compound & space group & case & measured & method & remark & result \\
\hline
Zr$_{2}$Cu$_{2}$In & P4$_{2}$/mnm, tetragonal & - & - & r²SCAN & - & mean on site force constant (Zr) 136 N/m; mean on site force constant (Cu) 107 N/m; mean on site force constant (In) 98 N/m \\
Cmcm YGe3(001) on Fm-3m SrF2(111) & - & - & - & r2SCAN+rVV10 & - & shortest distance across 2.21 Å; interface dipole 0.68 eV \\
PdSe2O5 & C2/c & at 300 K & - & r2SCAN+rVV10 & - & median free path (heat carriers) 25 nm; median speed (heat carriers) 2.1 km/s; median lifetime (heat carriers) 11 ps \\
VS$_{3}$ & P2$_{1}$/m, monoclinic & double counting: following, kelvin: 600 & - & r2SCAN+DMFT at 600 K, paramagnetic & - & paramagnet's gap by DMFT 0.0 eV; paramagnet's largest lasting local moment along one axis by DMFT 0.96 μB; largest instantaneous local moment along one axis by DMFT 1.86 μB \\
C$_{14}$H$_{11}$Br$_{2}$N & P2$_{1}$, monoclinic & - & - & r2SCAN+rVV10 & - & energy above hull 201 meV/atom; cohesive energy 5.06 eV/atom; density 1.98 g/cm³ \\
LaNi2Al2 & Fddd & - & - & r²SCAN & - & states at the Fermi level per eV per atom of its element (La 5d) 0.88; states at the Fermi level per eV per atom of its element (La 4f) 0.075; states at the Fermi level per eV per atom of its element (Ni 3d) 0.51; states at the Fermi level per eV per atom of its element (Al 3p) 0.44 \\
Cd3ZnTe4 & I-42m & Te on Zn's site & - & DD-RSH-CAM & further charges may be stable & transition level above valence band (+2/+1) 0.35 eV; transition level below conduction band (+2/+1) 1.77 eV; transition level above valence band (+1/0) 0.64 eV; transition level below conduction band (+1/0) 1.48 eV; transition level above valence band (0/-2) 1.58 eV; transition level below conduction band (0/-2) 0.54 eV \\
matlockite-type bismuth oxychloride & - & - & volume = 18.49 Å³/atom (293 K, diffraction) & r²SCAN & - & volume 19 Å³/atom \\
MnFe$_{3}$Si$_{8}$ & P4/mmm, tetragonal & - & - & r²SCAN & - & bulk modulus 191 GPa \\
FeTc2F8 & P-1 & - & - & r2SCAN+U & - & mean Bader basin volume (Fe) 9.8 Å³; mean Bader basin volume (Tc) 11.8 Å³; mean Bader basin volume (F) 14.3 Å³ \\
CdSnAsP & Cc, monoclinic & - & - & r2SCAN+rVV10 and r2SCAN & - & largest longitudinal e 0.09 C/m²; largest longitudinal d 1.0 pC/N; largest shear d 3.1 pC/N; size of hydrostatic d 0.5 pC/N; largest longitudinal g 7.9 mV m/N; largest thickness coupling k2 0.1 % \\
PbNi(SO4)2 & C2/m & - & - & HSE06 & - & calculated least direct gap 5.68 eV; calculated band gap with spin-orbit coupling 5.34 eV \\
1T-ZrS2 & P-3m1 & - & band gap = 1.68 eV (C6, indirect) & HSE06 & - & calculated band gap 2.0 eV \\
wurtzite GaN & P63mc & Be on Ga's site next to Sn on Ga's site & - & HSE06 & - & binding energy (positive if they attract) (Be_Ga(-1) + Sn_Ga(+1) → Be_Ga–Sn_Ga(0)) 0.56 eV \\
L12 ZrAl3 & Pm-3m & at 12 GPa & - & PBEsol & - & lowest optical phonon at the zone centre (negative if imaginary) 247.6 cm⁻¹ \\
Pd$_{5}$Cu$_{6}$Zn & Immm, orthorhombic & - & - & r²SCAN & - & field gradient Vzz (Zn) 3.85 ×10²¹ V/m²; field gradient's asymmetry (Zn) 0.27; quadrupole coupling size (Zn) 11.4 MHz; highest NQR line (Zn) 3.36 MHz \\
Mn$_{2}$GeSe$_{4}$ & I$\bar{4}$2m, tetragonal & - & - & r2SCAN+rVV10 & - & distance to the next valence band of its spin 0.11 eV \\
trititanium aluminide & P6$_{3}$/mmc, hexagonal & - & formation enthalpy = -96 kJ/mol, or -0.25 eV/atom & r²SCAN & - & formation energy -0.3 eV/atom \\
LaPdSi2 & Cmcm & - & - & r²SCAN & - & field gradient Vzz (La) 3.89 ×10²¹ V/m²; field gradient's asymmetry (La) 0.38; quadrupole coupling size (La) 19.4 MHz; highest NQR line (La) 4.09 MHz; field gradient Vzz (Pd) 2.48 ×10²¹ V/m²; field gradient's asymmetry (Pd) 0.60 \\
SnPbGe$_{3}$Si$_{3}$ & Pm, monoclinic & +2% biaxial strain in the (001) plane, other dimensions held & - & r²SCAN & - & lowest optical phonon at the zone centre (negative if imaginary) 46.25 cm⁻¹ \\
Ca$_{2}$PtP & Amm2, orthorhombic & - & - & r²SCAN & - & permittivity at 633 nm (ε1) 8.6; permittivity at 633 nm (ε2) 12 \\
Mg$_{4}$IrZn & I4/m, tetragonal & Au incorporated on the Ir sublattice (Au$_\text{Ir}$), 1 in 10 & - & rev-vdW-DF2 & - & density of states within about 0.4 eV of the Fermi level 0.420 states/eV per atom \\
InAuZr₄N₂ & #187 & - & - & r²SCAN & - & permittivity at 633 nm (ε1) -3.5; permittivity at 633 nm (ε2) 19 \\
DyMoB$_{4}$(010) slab & Pbam, orthorhombic & B termination above B and Dy & - & r²SCAN & - & work function 4.3 eV \\
SrCo2O4 & P21/m & - & - & r2SCAN+U & - & bulk modulus 169 GPa \\
UCoGa$_{5}$ & P4/mmm, tetragonal & - & - & PBEsol+SOC & - & largest spin moment on one atom 1.327 μB; largest orbital moment on one atom, in size 1.280 μB \\
Ag$_{6}$TaVS$_{8}$ & P$\bar{4}$m2, tetragonal & - & - & HSE06 with spin–orbit coupling & - & undoped Seebeck coefficient (900 K) 963 μV/K \\
TiAs2O7 & C2/c & electrons & - & r2SCAN with spin–orbit coupling & - & Seebeck coefficient at 300 K (doping 1e+18 per cm³) -603 μV/K; Seebeck coefficient at 300 K (doping 1e+19 per cm³) -407 μV/K; Seebeck coefficient at 300 K (doping 1e+20 per cm³) -228 μV/K; Seebeck coefficient at 300 K (doping 1e+21 per cm³) -97 μV/K \\
GaAlPBi & P3m1, trigonal & - & - & PET-OMat-S (machine-learned potential) & without LO-TO splitting & highest zone-center phonon 345 cm-1 \\
Sc$_{4}$PtNi$_{3}$(11$\bar{2}$0) slab & R$\bar{3}$m, rhombohedral & 11.2 Å film & - & PBEsol & - & surface energy 1.4 J/m2 \\
Ba2Pt6SiP & R-3m & - & - & r²SCAN & - & elastic constant (C11) 193 GPa; elastic constant (C12) 103 GPa; elastic constant (C13) 103 GPa; elastic constant (C33) 179 GPa; elastic constant (C44) 31.0 GPa; elastic constant (C14) -7.1 GPa \\
Ti$_{4}$Al$_{3}$ & P6/mmm, hexagonal & +4.5% shear strain between [1-100] and [0001] & - & EAM (force field) & doubtful: it relaxed to a cell whose proportions differ from the given one's by over 8%; without LO-TO splitting & highest zone-center phonon 409 cm-1 \\